First-principles data

ZrSe3(110) surface [Cmcm], Se termination above Se and Zr, from the bulk band edges
functional: HSE06
surface electron affinity χ: 4.41 eV

Rh2HfIn(100) surface [I4/mmm]
functional: r2SCAN
WF: 4.24 eV

TaNbAsP [Cm]
functional: BEEF-vdW
highest Γ-point phonon frequency of the simulation cell: 384.8 cm^-1
energy relative to the composition-weighted average of Nb2AsP and Ta2AsP in their Cm forms: 0.619 meV/atom

ZrSnS4 [Cm], sheet, 1 layer
functional: rVV10
valence band maximum below the vacuum level: 6.72 eV

beta-HfMo2O8 [C2/c]
functional: r2SCAN
maximum distance from Hf to its first-shell neighbors: 2.292 Å

Ag2O3 [Fdd2], (100) in-plane biaxial strain of +1%
functional: r2SCAN
lattice parameter a: 10.43 Å
b-axis length: 13.05 Å
unit cell dimension c: 3.718 Å
theoretical density: 6.925 g/cm^3
mean NN distance: 1.987 Å
shortest center-to-vertex distance in the Ag coordination polyhedron: 1.962 Å
measured: Ag2O3 (Fdd2): a = 10.49, b = 12.869, c = 3.664 Å (diffraction, on the paper's own axes); unstrained Ag2O3 (Fdd2): density 7.084 g/cm³

CaMg14VO16 [P4/mmm]
functional: r2SCAN+U
V NQCC (absolute value): 0.184 MHz
highest NQR transition frequency for V: 0.039 MHz

NaInHfF6 [P312], +3% biaxial strain in the (10-10) plane
functional: HSE06+BSE
binding energy of the first direct exciton: 1.344 eV
lowest bright exciton energy: 4.340 eV
index of refraction n at a wavelength of 589 nm accounting for electron-hole attraction: 1.739

Cs5Hg19 [I4/m]
functional: r2SCAN
bulk modulus K: 17 GPa

CsPr(SO4)2 [Pnna]
functional: r2SCAN
rms atomic displacement of cesium per Cartesian direction at 0 K: 0.048 Å
rms atomic displacement of praseodymium per Cartesian direction at 0 K: 0.038 Å
rms atomic displacement of sulfur per Cartesian direction at 0 K: 0.044 Å
rms atomic displacement of oxygen per Cartesian direction at 0 K: 0.064 Å

SrNbO2N [Ima2], valence-band holes
functional: HSE06+SOC
thermoelectric power (TEP) at 600 K with doping of 1e+18 per cubic centimetre: 743 uV/K
thermoelectric power (TEP) at 600 K with doping of 1e+19 per cubic centimetre: 545 uV/K
thermoelectric power (TEP) at 600 K with doping of 1e+20 per cubic centimetre: 348 uV/K
thermoelectric power (TEP) at 600 K with doping of 1e+21 per cubic centimetre: 155 uV/K

Y4RhIn [F-43m]
functional: r2SCAN
ΔHf: -0.61 eV/atom

BaAg2SnTeSe3(-111) surface [P1], Se termination above Se and AgSn, from the bulk band edges
functional: r2SCAN+rVV10
valence band maximum below the vacuum level: 4.62 eV

Rb3Nb5O14 [P31m]
functional: r2SCAN
nearest-neighbour bond length d(Nb–O): 1.80 Å
nearest-neighbour bond length d(Rb–O): 2.84 Å

Rb2AmCl5 [Pnma]
functional: r2SCAN+rVV10
opposite-spin valence band edge below the VBM: 1.29 eV
opposite-spin conduction band edge above the CBM: 2.58 eV

I-Cu2WS4 [I-42m], N on S's site, in the growth that favours it most
functional: r2SCAN+rVV10 with HSE06 band edges
formation energy with the Fermi level at midgap: 2.70 eV